Values from experiment

## Sr3Li4Sb4 (Immm, 22 atoms per cell, diffraction)
Measured results
conventional cell volume: 579.7 Å³, or 26.35 Å³ per atom

## Sr2Bi (I4/mmm, 12 atoms per cell, diffraction)
Measured results
conventional cell volume: 443.8 Å³, or 36.98 Å³ per atom

## CeZnAsO (P4/nmm, Z = 2, powder)
Measured results
conventional cell volume: 148.9 Å³, or 18.62 Å³ per atom

## KNa2YSi6O15 (Imma, 100 atoms per cell, diffraction)
Measured results
conventional cell volume: 1360 Å³, or 13.60 Å³ per atom

## TcH4NO4 (I41/a, 40 atoms per cell, diffraction)
Measured results
conventional cell volume: 442 Å³, or 11.05 Å³ per atom

## CeH6C6SNO8 (P-1, Z = 2, 293 K, diffraction)
Measured results
conventional cell volume: 491.5 Å³, or 10.69 Å³ per atom

## Cu (Fm-3m, 4 atoms per cell, diffraction)
Measured results
conventional cell volume: 46.02 Å³, or 11.50 Å³ per atom

## Cr3P (Fe3P type, I-4, Z = 8)
Measured results
conventional cell volume: 384.6 Å³, or 12.02 Å³ per atom